r2SCAN0 predicts that a C-on-Ge substitution (C_Ge) (site 3 of 3) in SnGe6Si (space group I-4) (1 of 24 replaced) has a theoretical widest gap near the Fermi level of 1.283 eV and a theoretical gap between filled and empty levels of 1.283 eV.
PBE0 predicts that a P-on-As substitution (P_As) (next to 3 Al and 1 In) in In2Al2AsSb3 (space group Cm) (1 of 6 replaced) has a theoretical widest gap near the Fermi level of 0.823 eV and a theoretical gap between filled and empty levels of 0.823 eV.
evGW0@r2SCAN gives YGaAl6N8 (space group P-42m) a theoretical widest gap near the Fermi level of 3.972 eV and a theoretical gap between filled and empty levels of 3.972 eV.
PBEsol predicts that a Si-on-N substitution (Si_N) in La5NO2S4 (space group P-1) (1 of 4 replaced) has a theoretical widest gap near the Fermi level of 0.807 eV and a theoretical gap between filled and empty levels of 0.109 eV.
HSE06 gives an Ir-on-Os substitution (Ir_Os) in OsHCl6 (space group C2/m) (1 of 4 replaced) (remark: doubtful) a theoretical widest gap near the Fermi level of 0.818 eV.
TASK gives K3PtH5 (space group P4/mbm) a theoretical widest gap near the Fermi level of 4.823 eV and a theoretical gap between filled and empty levels of 4.823 eV.
HSE06 predicts that BaLaNO (space group R3m) has a theoretical widest gap near the Fermi level of 1.949 eV and a theoretical gap between filled and empty levels of 1.949 eV.
r2SCAN+rVV10 predicts that indium sulfide (space group R-3c) has a theoretical widest gap near the Fermi level of 0.999 eV and a theoretical gap between filled and empty levels of 0.999 eV. In the lab, In2S3 (beta, tetragonal, I41/amd) shows a band gap of 2.0 eV (single crystal, optical absorption).
DSH predicts that a Ti-on-Sc substitution (Ti_Sc) in Lu2ScAlO6 (space group C2/m) (1 of 4 replaced) (remark: doubtful) has a theoretical widest gap near the Fermi level of 4.496 eV.
r2SCAN predicts that a N-on-O substitution (N_O) (site 1 of 2) in LiBC2O4F2 (space group Cmcm) (1 of 16 replaced) has a theoretical widest gap near the Fermi level of 2.676 eV and a theoretical gap between filled and empty levels of 2.676 eV.
HSE06 predicts that a Si-on-Sn substitution (Si_Sn) in 2H-tin disulfide (space group P-3m1) (16.7% Si-doped) has a theoretical widest gap near the Fermi level of 2.152 eV and a theoretical gap between filled and empty levels of 2.152 eV. In the lab, undoped SnS2 (P-3m1) shows an optical gap of 2.29 eV (300 K, piezoreflectance).
HISS predicts that AgCrTiS4 (space group I2_12_12_1) (remark: doubtful) has a theoretical widest gap near the Fermi level of 0.928 eV, a theoretical gap between filled and empty levels of 0.928 eV and a largest spin moment on one atom of 3.014 μB.
HSE06 gives the neutral Ti self-interstitial (Ti_i) in TiSnPtS6 (space group Cm) (27 atoms per supercell) a theoretical widest gap near the Fermi level of 0.959 eV and a theoretical gap between filled and empty levels of 0.705 eV.
HSEsol predicts that a Ta-on-vanadium substitution (Ta_V) in a sheet of HfZrVS6 (1 of 4 replaced) has a theoretical widest gap near the Fermi level of 0.287 eV, a theoretical gap between filled and empty levels of 0.000 eV, a net spin moment of the cell of 4 μB and a largest spin moment on one atom of 1.357 μB.
HSE06 gives a neutral H vacancy (site 2 of 2) in Na5H4F (space group R-3m) (40-atom cell) a theoretical widest gap near the Fermi level of 2.696 eV, a theoretical gap between filled and empty levels of 1.269 eV, a net spin moment of the cell of 1 μB and a largest spin moment on one atom of 0.017 μB.
r2SCAN predicts that a P-on-O substitution (P_O) (site 3 of 3) in magnesium selenate (space group Pnma) (1 of 32 replaced) has a theoretical widest gap near the Fermi level of 1.703 eV and a theoretical gap between filled and empty levels of 1.703 eV.
HSE06 predicts that a Cu-on-Ti substitution (Cu_Ti) in Ruddlesden-Popper strontium orthotitanate (space group I4/mmm) (1 of 5 replaced) has a theoretical widest gap near the Fermi level of 1.811 eV, a theoretical gap between filled and empty levels of 0.859 eV, a net spin moment of the cell of 1 μB and a largest spin moment on one atom of 0.317 μB. Measurements on Sr2TiO4 (I4/mmm) find an optical gap of 3.46 eV (from a Tauc plot for an indirect gap, at an unstated temperature, by diffuse reflectance, on a powder).
HSE06 gives a Se-on-S substitution (Se_S) (6-fold site) in ScTl2BiS4 (space group P2/m) (1 of 16 replaced) a theoretical widest gap near the Fermi level of 1.159 eV and a theoretical gap between filled and empty levels of 1.159 eV.
r2SCAN predicts that Cd2HgZnS4 (space group Pmm2) has a theoretical widest gap near the Fermi level of 1.135 eV and a theoretical gap between filled and empty levels of 1.135 eV.
SCAN+rVV10 gives Ba substituting for Sr in SrHfO3 (space group Pnma) (1 in 8) a theoretical widest gap near the Fermi level of 4.575 eV and a theoretical gap between filled and empty levels of 4.575 eV. Experiment gives SrHfO3 (Pnma) a band gap of 6.1 eV (film, spectroscopic ellipsometry).
HSE06@PBE predicts that SiGe (space group P3m1) has a theoretical widest gap near the Fermi level of 0.868 eV and a theoretical gap between filled and empty levels of 0.868 eV. In experiments on Si0.5Ge0.5 (alloy, amorphous), the optical gap is 1.43 eV (film, hydrogenated a-Si,Ge:H, about 50 at.% Ge, magnetron sputtered, Tauc plot).
mBJ gives a P-on-O substitution (P_O) (next to 3 Sc and 1 Zn) in ScZnGaO4 (space group R3m) (1 of 16 replaced) a theoretical widest gap near the Fermi level of 1.890 eV and a theoretical gap between filled and empty levels of 0.000 eV.
LDA predicts that Al4PAs3 (space group P-4m2) has a theoretical widest gap near the Fermi level of 1.242 eV and a theoretical gap between filled and empty levels of 1.242 eV.
HSE06 gives a neutral vacancy on the Te sublattice (V_Te) (site 2 of 2) in Zn4SeTe3 (space group Pmm2) (32 atoms per supercell) a theoretical widest gap near the Fermi level of 2.194 eV and a theoretical gap between filled and empty levels of 2.194 eV.